Simulation summary

Nb15Sr24SbO64 (R3m)
functional: r2SCAN meta-GGA
volume: 15.7 Å³ per atom

C10H16N2O8Pd (P1)
functional: r2SCAN+rVV10
electrons per atom (filled shells, N 2p): 4.0
band centre from the valence band top (filled shells, N 2p): -5.86 eV
electrons per atom (filled shells, H 1s): 0.6
band centre from the valence band top (filled shells, H 1s): -5.91 eV
electrons per atom (filled shells, Pd 4d): 8.7
band centre from the valence band top (filled shells, Pd 4d): -1.34 eV

GaCa6Ge2 (Immm)
functional: r2SCAN meta-GGA
resistivity times mean free path along worst axis: 79.9 ×10⁻¹⁶ Ω m²
spin polarisation of current: -23 %

Eu2PI (R-3m)
functional: r2SCAN+rVV10
percent change of axes for 1 percent of volume (a): 0.30
percent change of axes for 1 percent of volume (c): 0.40

cubic In2O3, complex of a Ge dopant on an In site and a Ga dopant on an In site
functional: HSE06 hybrid DFT
net spin moment (charge +1): 0 μB

Sn2LiBrCl4 (C2/m)
functional: r2SCAN+rVV10 shifted to the HSE06 gap
refractive index at long wavelengths: 2.27
electronic permittivity: 5.16
refractive index at 589 nm: 2.40
birefringence at long wavelengths: 0.229
birefringence at 589 nm: 0.292
Abbe number: 13

cordylite (NaBaCe2C4O12F)
functional: r2SCAN+U
theoretical least direct gap: 1.94 eV

beta-TiBa2O4, Ba vacancy, 4e site, x = 0.31, y = 0.16, z = 0.07, in the growth limit that most favours the defect
functional: r2SCAN with HSE06 band edges
remark: further charges may be stable
formation energy with Fermi level in mid gap: 0.23 eV

WTa2SeS5 (Cm)
functional: HSE06 hybrid DFT
theoretical band gap: 0.00 eV

Pd2RbF5 (Imma)
functional: r2SCAN shifted to the HSE06 gap
theoretical onset above band gap: 0.17 eV
onset of direct absorption at 10 per μm: 3.89 eV
direct absorption at 589 nm: 0.00 per μm
efficiency of an ideal solar cell 0.5 μm thick by direct absorption: 7.0 %

wolframite-type MoNiO4
functional: LDA+U
theoretical widest gap near the Fermi level: 1.211 eV
theoretical gap between filled and empty levels: 1.211 eV
measured: band gap 1.7 eV (polycrystal, 295 K, optical reflectance edge)

V6KO11 (P2_1)
functional: HSE06 hybrid DFT
theoretical least direct gap: 1.61 eV

PbF3 (Fm-3m)
functional: r2SCAN+rVV10
formation energy: -1.98 eV per atom

C14 Laves phase Cr2Ti, Pd dopant on a Cr site (6-fold site), 1/24 substitution
functional: r2SCAN meta-GGA
density of states within about 0.4 eV of the Fermi level: 0.745 states/eV per atom

C6H14I4N2O2Zn (P-1)
functional: r2SCAN+rVV10
energy above hull: 95 meV/atom
cohesive energy: 3.93 eV/atom
density: 2.93 g/cm³
formation energy with spin-orbit coupling: -0.421 eV/atom

GeSi4O10 (Cm)
functional: r2SCAN+D3(BJ)
theoretical widest gap near the Fermi level: 5.988 eV
theoretical gap between filled and empty levels: 5.988 eV